First-principles data

[MACE-MPA-0+D3(BJ) (machine-learned potential)] Sr2Au2MgO2Se2 [I4/mmm]: lowest optical-branch frequency at the BZ center (negative for an imaginary mode) = 33.54 cm-1
[HSE06] cubic MgAuCuSn [F-43m, cubic]: lowest optical-branch frequency at the BZ center (negative for an imaginary mode) = 67.51 cm-1
[r2SCAN+rVV10] a-Si31Se64Te5 (remark: a learned potential made the glass): mean Z*_Se = -1.08 e, mean Z*_Si = 2.19 e, mean Z*_Te = 0.31 e
[r2SCAN+rVV10] tetragonal ZrH2(101)/chalcopyrite-type CuPN2(100) interface: shortest interatomic distance across the interface = 1.61 Å
[r2SCAN+rVV10] tetragonal Mo2B(101)/tetragonal W2B(101) interface, coincidence cell 2: work of separation W_sep = 7.48 J/m^2, shortest interatomic distance across the interface = 2.17 Å, work function difference (Mo2B minus W2B) = -0.341 eV
[r²SCAN] brannerite-type copper metavanadate [C2/m, monoclinic], neutral copper-site vacancy, Cu-rich: ΔEf = 4.08 eV
[r²SCAN] Ba2GeAl [R3m]: resistivity–mean free path product in the basal plane = 23.36 10⁻¹⁶ Ω m², bulk resistivity × MFP, c direction = 44.24 10⁻¹⁶ Ω m²
[r²SCAN] Ag2GaBO4 [I-4]: stiffness coefficient c16 = -2.2 GPa
[rVV10] Au2Br3Cl [Pm], at 2 GPa (remark: without LO-TO splitting): ω_max(Γ) = 222 cm-1
[r²SCAN] orthorhombic MgCuAl4 [Cmcm, orthorhombic]: N_3d(EF) of Cu in states/(eV·Cu atom) = 0.067, N_3p(EF) of Al in states/(eV·Al atom) = 0.26
[r²SCAN] (NbxMo1−x)2O5 (x = 0.875) [C2/c, monoclinic], disordered solid solution: mean absolute spin magnetic moment within Mo atomic spheres = 0.38 μB
[r2SCAN with HSE06 band edges] InGa3N4 [P3m1], N on In's site, in equilibrium with the phases into which the crystal would decompose: defect formation energy at the valence band maximum (q = +2) = 2.62 eV, defect formation energy at the valence band maximum (q = +1) = 3.07 eV, defect formation energy at the valence band maximum (q = 0) = 4.37 eV, defect formation energy at the valence band maximum (q = -1) = 6.99 eV
[r2SCAN+rVV10 with HSE06 band edges] C15 MgCu2(110)/rhombohedral NaHF2(01-12) Schottky contact (remark: this method failed a lab check: a barrier's change between two metals on one substrate): n-type SBH = 1.76 eV, p-type SBH = 7.65 eV
[HSE06] B2 ScRu [Pm-3m]: a-axis length = 3.186 Å; vs experiment: a = 3.203 Å (experimental lattice constant quoted from earlier work)
[r²SCAN] monoclinic AgAsS2 [Cc, monoclinic]: electron effective mass = 0.67 m0
[r2SCAN+U] NiP2O6 [C2/c], at 300 K: lattice thermal conductivity along the a axis = 6.5 W/mK, lattice contribution to the b-axis thermal conductivity = 6.0 W/mK, κph ∥ c = 12 W/mK
[r²SCAN] BaNi2Ge2 [C2/m]: absorptive part of the interband relative permittivity at 0.5 eV = 21, absorptive part of the interband relative permittivity at 0.75 eV = 18, absorptive part of the interband relative permittivity at 1 eV = 19, absorptive part of the interband relative permittivity at 1.25 eV = 29, absorptive part of the interband relative permittivity at 1.5 eV = 22, absorptive part of the interband relative permittivity at 2 eV = 13
[r²SCAN] orthorhombic Mg2NbN3 [Cmc21, orthorhombic]: energy above the ground-state hull = 44 meV/atom, cohesive energy per atom = 5.23 eV per atom, crystal density = 3.86 g/cm3
[r²SCAN] orthorhombic BaO3(031) [Aea2, orthorhombic] (remark: may be polar): surface energy σ = 0.69 J/m^2
[r2SCAN+rVV10] rhombohedral MgGa2Te4 [R-3m, rhombohedral], at 300 K: phonon frequency below which 50% of the heat is carried = 39 cm-1, phonon frequency below which 90% of the heat is carried = 76 cm-1
[PET-OMat-S (machine-learned potential)] cubic Cu3AsS4 [P-43m, cubic]: lowest optical-branch frequency at the BZ center (negative for an imaginary mode) = 77.91 cm-1
[HSE06] rhombohedral Sr2BC3O5N3 [R3, rhombohedral] (remark: without LO-TO splitting): ω_max(Γ) = 1610 cm-1
[r²SCAN] tetragonal YB2C2 [I4/mcm, tetragonal]: CIE L* = 54, redness (a*) = 4, b* coordinate in CIELAB colour space = -8, CIE 1976 a,b chroma = 9
[r²SCAN] rhombohedral Mn3Nb(PO4)6 [R3, rhombohedral]: magnetization = 0.055 T, P(EF) = 90 %